DFT results

According to WC, SrSc<sub>3</sub>Zn<sub>2</sub> [P4/mmm, #123] has a density of states within about 0.2 eV of the Fermi level of 1.395 states/eV per atom.
At the r2SCAN+U level, VO<sub>2</sub> [Pnma, #62] (for T = 300 K) shows a frequency below which heat is carried in 100 nm grains (50%) of 106 cm-1 and a frequency below which heat is carried in 100 nm grains (90%) of 331 cm-1.
According to revTPSS, Zr2VCo2 [Immm] has a theoretical band gap of 0.00 eV.
At the r2SCAN+rVV10 level, La3BiS6 [R-3] shows a field gradient Vzz (La) of -8.21 ×10²¹ V/m², a field gradient's asymmetry (La) of 0.40, a quadrupole coupling size (La) of 40.9 MHz and a highest NQR line (La) of 8.62 MHz.
According to HSE06+D3(BJ), NbWS<sub>3</sub>Se [P3m1, #156] has a lowest optical phonon at the zone centre (negative if imaginary) of 31.24 cm⁻¹.
At the MACE-MPA-0 (machine-learned potential) level, BaSrGa<sub>4</sub> [F-43m, #216] shows a volume of 24.5 Å³/atom.
At the r2SCAN+rVV10 level, K3Pm2DyTe6 [C2/m] (remark: 4f levels left out) shows an energy above hull of 1 meV/atom, a density of 5.15 g/cm³ and a formation energy with spin-orbit coupling of -1.653 eV/atom.
At the r²SCAN level, C<sub>21</sub>H<sub>18</sub>O<sub>7</sub> [P1, #1] shows a r2SCAN gap without the coupling of 1.91 eV.
At the r²SCAN level, Y<sub>2</sub>Al<sub>3</sub>Ge<sub>2</sub> [C2/m, #12] shows a mean interband ε2 from 800 to 2500 nm of 35.
At the r2SCAN with HSE06 band edges level, Si on B's site in B2AsP [P-4m2] (in the growth that favours it most) (remark: further charges may be stable) shows a formation energy with Fermi level at valence band top (charge +1) of 1.01 eV and a formation energy with Fermi level at valence band top (charge 0) of 2.74 eV.
According to r2SCAN+rVV10, C<sub>12</sub>H<sub>10</sub>Cl<sub>2</sub>N<sub>2</sub>O<sub>2</sub> [P-1, #2] has a volume of 10.7 Å³/atom.
According to DFT-LDA, 1T-HfTe<sub>2</sub> (under uniaxial strain of +1.6% in the [11-20] direction) has a volume of 27.6 Å³/atom.
At the r²SCAN level, Y6As2P3Se [C2/m] shows a resistivity times mean free path along worst axis of 46.3 ×10⁻¹⁶ Ω m².
According to r2SCAN+rVV10, Cs<sub>3</sub>Zr<sub>2</sub>P<sub>5</sub>S<sub>18</sub> [Cc, #9] has a volume of 28.1 Å³/atom. When Cs3Zr2P5S18 (Cc) is measured, the volume is 28.04 Å³/atom (diffraction).
According to HSE, a sulfur–sulfur defect pair (S<sub>O</sub>–S<sub>O</sub>) in monoclinic Ga<sub>2</sub>O<sub>3</sub> (remark: S_O–S_O(+4) may not be converged; the host may rearrange around S_O–S_O(+4); S_O(+4) may not be converged; the host may rearrange around S_O(+4)) has a binding energy (positive if they attract) (Fermi level at the host's own trapped hole's level) of -4.40 eV.
According to r²SCAN, Mg<sub>14</sub>ZrSn [Amm2, #38] has an absorption of a small sphere in water (400 to 700 nm) of 10 μm²/μm³ and an absorption of a small sphere in water (700 to 1350 nm) of 2.5 μm²/μm³.
According to r2SCAN with HSE06 band edges, scandium replacing magnesium (Sc<sub>Mg</sub>) in CuMg<sub>2</sub>AlSe<sub>4</sub> [I-42m, #121] (growth conditions giving the lowest defect formation energy) (remark: further charges may be stable) has a formation energy with Fermi level in mid gap of 1.15 eV.
According to r²SCAN, CuInAl<sub>4</sub>S<sub>8</sub> [R3m, #160] has a volume of 18.5 Å³/atom.
According to r2SCAN with HSE06 band edges, nitrogen replacing oxygen (N<sub>O</sub>) in eulytite-type Bi<sub>4</sub>Ge<sub>3</sub>O<sub>12</sub> (growth conditions giving the lowest defect formation energy) has a formation energy with Fermi level in mid gap of 2.45 eV.
According to r²SCAN, LuGeTe [P4/nmm, #129] (remark: doubtful: it includes the strain energy of another functional's geometry) has an energy of formation of -0.91 eV/atom.
According to GLLB-SC, B8P6SbAs [Amm2] (-2.4% uniaxial strain along [001]) has a theoretical band gap of 1.16 eV.
According to r²SCAN, Sc2MnC3 [Pbam] has a net moment of 0.00 μB/atom.
At the r2SCAN+rVV10 with HSE06 band edges level, the orthorhombic PtO<sub>2</sub>(100)/trigonal SrMg<sub>2</sub>Bi<sub>2</sub>(10-11) heterojunction shows a valence offset (film less substrate) of -1.04 eV and a conduction offset (film less substrate) of 0.51 eV.
At the r²SCAN level, Ti<sub>4</sub>WIr<sub>3</sub> [P4/mmm, #123] shows a states at Fermi level with spin-orbit coupling of 0.77 per eV per atom and a cohesive energy with spin-orbit coupling of 6.39 eV/atom.